First-principles data

Formula & Symmetry & System & Method & Remark & Result & measured \\
\hline
Tl2Te2Se3 & C2/m & - & r²SCAN+rVV10 & - & volume-normalised absorption cross-section of a small spherical particle in water over 400–700 nm 11 μm²/μm³; volume-normalised absorption cross-section of a small spherical particle in water over 700–1350 nm 7.5 μm²/μm³ & - \\
SrMn4S8 & R-3m & - & r2SCAN & metallic, and in good metals electrons carry most of the heat & ratio of bulk modulus to shear modulus 2.12; longitudinal speed of sound 4.45 km s⁻¹; S-wave velocity VS 2.40 km s⁻¹; mean sound velocity vm 2.68 km s⁻¹; θD 281 K; theoretical minimum κL 0.64 W/m-K & - \\
Ba2Sr3Sb4 & P21/c & - & HSE06 & - & calculated smallest direct gap 0.89 eV; bandgap calculated with spin–orbit coupling (SOC) 0.74 eV; calculated smallest direct gap including spin–orbit coupling (SOC) 0.85 eV & - \\
LiAlH4 & Pnc2 & - & r²SCANh & - & average E_des (full H2 desorption) 0.50 eV per molecule; theoretical weight loss on complete H2 release 10.62 % & - \\
V3Se4 & P-1 & under uniaxial strain of -0.75% in the [001] direction & r2SCAN & doubtful: it relaxed to a cell whose proportions differ from the given one's by over 8% & V/N 19.5 Å³ per atom & unstrained V3Se4 (C2/m): volume = 18.24 Å³/atom (diffraction) \\
TaSe2 & P63mc & - & r²SCAN+rVV10 & - & layer strain upon isolation from the bulk 0.2 %; stacking period per layer in the parent crystal 6.38 Å; shortest interlayer contact distance d_min 3.70 Å & - \\
Zr4O3 & R-3m & - & r2SCAN & - & D_calc 6.24 g/cc; formation energy with respect to competing phases 226 meV/atom; cohesive energy (E_coh) 6.75 eV atom⁻¹; Fermi-level density of states 0.46 per eV per atom & - \\
Ce8Sb2S15 & I41cd & - & LDA & - & E_form -1.67 eV atom⁻¹ & - \\
AlSiCN & P3m1 & +1.5% biaxial strain in the (11-20) plane & HSE06 & - & calculated energy band gap 4.26 eV & - \\
ZnSnSbAs & R3m & negative charge carriers (e⁻) & r²SCAN with spin–orbit coupling & The undoped crystal's own electrons and holes change the coefficient by 10 μV/K or more up to 10¹⁹ per cm³ at 300 K, up to 10¹⁹ at 600 K and up to 10²⁰ at 900 K, and the second set's often at heavier doping and lower temperature too. Those values hang on the overlap, and on giving electrons and holes the same relaxation time. r2SCAN can close a real gap. HSE06 gives these bands a gap of 0.24 eV & (PF/τ)_max (300 K) 6.8 ×10¹⁰ W/(m K² s); (PF/τ)_max (600 K) 19 ×10¹⁰ W/(m K² s); (PF/τ)_max (900 K) 38 ×10¹⁰ W/(m K² s) & - \\
V2PdLi & P4/mmm & - & r2SCAN & - & V/N 13.1 Å³ per atom & - \\
Mo(110) on HfC(001) (rock salt structure) & - & - & r²SCAN+rVV10 & - & ideal work of separation (W_sep) 3.44 J/m^2; interfacial work of adhesion (bounded above by 2γ of the metal) 3.44 J/m^2; contact angle θ 89 degrees; equilibrium interface separation deq 1.77 Å & - \\